First-principles data

Crystal; Space group; System; Functional; Bulk modulus [GPa]; expt.
Sr4P2IBr; R-3m; -; r²SCAN+rVV10; 34; -
Sc6Rh7Ga16; No. 225; -; DFT (r2SCAN); 130; -
Ta5Rh4Pd; P4/mmm; -; DFT (r2SCAN); 248; -
Mo2BC; No. 63; -; LAK; 316; -
ScAlIn; No. 216; -; SevenNet-l3i5 (machine-learned potential); 73; -
Mn4GeS8; No. 166; -; DFT (r2SCAN); 47; -
Sr2Pt2GaSn3; No. 8; -; DFT (r2SCAN); 60; -
Co8Li3ZnGe4; No. 139; -; MACE-MPA-0 (machine-learned potential); 117; -
Na2Ca3Co8Ge8; No. 139; -; r²SCAN+rVV10; 82; -
Ba2AgP; No. 166; -; DFT (r2SCAN); 23; -
Hf3Co4Ge2Si2; No. 71; -; DFT (r2SCAN); 180; -
CsDy(C2O4)(SO4)·H2O; No. 14; -; DFT (r2SCAN); 36; -
antiperovskite Ca3SnO; No. 221; -; r²SCAN+rVV10; 62; -
rock-salt NaBr; No. 225; -; DFT (r2SCAN); 22; bulk modulus = 22.6 GPa (4.2 K)
K3TaSeTe3; No. 160; -; MACE-MPA-0 (machine-learned potential); 14; -
monoclinic Y2O3; No. 12; -; DFT (r2SCAN); 154; bulk modulus = 159 GPa (powder, pressure-volume equation of state)
LiSr3AuO6; R-3c; -; DFT (r2SCAN); 102; -
Rh3Ge5; No. 14; -; DFT (r2SCAN); 138; -
La6MnSb2; No. 189; -; r²SCAN+rVV10; 42; -
HfCuZn; No. 189; -; DFT (r2SCAN); 140; -
Y4NSe2S; No. 10; -; DFT (r2SCAN); 98; -
Nb4Ag3; No. 191; using the Nb4Cu3 cell parameters; DFT (PBEsol); 328; -
ordered Ga0.4Al0.6P0.2Sb0.6As0.2; No. 5; -; MACE-MPA-0 (machine-learned potential); 59; -
Cu2Ni3Se8; No. 166; -; r²SCAN+rVV10; 84; -
Pb2(CO3)Br2; P4/mbm; -; DFT (r2SCAN); 42; -
WO2F2; Cmcm; -; r²SCAN+rVV10; 55; -
Pb3Bi2Te6; No. 12; -; r²SCAN+rVV10; 32; -
Rb2AuH; No. 63; -; r²SCAN+rVV10; 15; -
In2Al4P3As3; No. 156; -; MACE-MPA-0 (machine-learned potential); 75; -
K2U3O8(IO3)4; No. 2; -; DFT (r2SCAN); 26; -
MnTi3O8; No. 115; -; DFT (r2SCAN); 199; -
Sc6RhSb2; No. 189; -; DFT (r2SCAN); 81; -